Calculated properties

formula	symmetry	case	theory	remark	result	lab value
YFeCo3B (10-11)	No. 191	outermost layer half a layer of Y, subsurface Fe	DFT (r2SCAN)	-	moment within spheres of topmost atoms (Fe) 3.03 μB; moment within spheres of topmost atoms (Co) 1.76 μB	-
Rb3RhO4	No. 139	under uniaxial strain of -3% in the [100] direction	PBEsol+SOC	-	magnetic moment 0.25 μB per atom	-
Fr3Mn2Br8	No. 166	-	hybrid DFT (HSE06)	-	theoretical gap of one spin 5.56 eV	-
Mg6CuSi	No. 38	-	DFT (r2SCAN)	-	wavelength (dip in reflectance) 530 nm; reflectance (dip in reflectance) 69 %	-
Al2GeSe	No. 122	-	HSE06+SOC	-	undoped conductivity over relaxation time (900 K) 0.00020 ×10¹⁸ per Ω m s	-
PtCr2O8	No. 12	-	r²SCAN+rVV10	-	exfoliation energy 20.1 meV/Å²	-
L12 HfAl3	Pm-3m	-	DFT (r2SCAN)	-	phonon energy below which half of the resistivity at 77 K lies 14 meV	-
zircon-type ScVO4	I41/amd	holes	HSE06+SOC	-	Seebeck coefficient at 300 K (doping 1e+18 per cm³) 669 μV/K; Seebeck coefficient at 300 K (doping 1e+19 per cm³) 471 μV/K; Seebeck coefficient at 300 K (doping 1e+20 per cm³) 276 μV/K; Seebeck coefficient at 300 K (doping 1e+21 per cm³) 106 μV/K	-
MgAu2	No. 139	-	DFT (r2SCAN)	-	magnetic moment 0.00 μB per atom	-
carbon dioxide	No. 60	-	vdW-DF3-opt2	-	volume 14.1 Å³ per atom	CO2 (Pa-3): volume 14.82 Å³/atom (150 K, diffraction)
Ca4MgS5	No. 71	-	r²SCAN+SOC	-	r2SCAN gap with the coupling 2.90 eV	-
a-SiO2-Al2O3-GeO2-Y2O3 (15.2 mol% GeO2, 9.9 mol% Al2O3 and 7 mol% Y2O3, balance SiO2)	-	-	DFT (r2SCAN)	a learned potential made the glass	static dielectric constant 5.846	-
SnSe2 on GaTe	-	-	HSE06 with r²SCAN's spin-orbit shift	-	theoretical lower sheet's gap 2.105 eV; theoretical upper sheet's gap 1.452 eV	-
NaSeO2Br	No. 11	-	DFT (r2SCAN)	-	hole mass (along b) 0.70 m_e; hole mass (at 4° from c) 4.6 m_e	-
rosiaite-type lead metaantimonate	-	hole-type charge carriers	HSE06+SOC	-	highest power factor over relaxation time (300 K) 6.9 ×10¹⁰ W/(m K² s); highest power factor over relaxation time (600 K) 24 ×10¹⁰ W/(m K² s); highest power factor over relaxation time (900 K) 47 ×10¹⁰ W/(m K² s)	-
Ca5Sb2As2	No. 64	recoil-free γ-ray resonance absorption by antimony-121	r²SCAN+rVV10	-	isomer shift against InSb (Sb) 0.89 mm/s; quadrupole coupling (Sb) -20.13 mm/s; field gradient Vzz (Sb) 45.9 ×10²¹ V/m²; field gradient's asymmetry (Sb) 0.08	-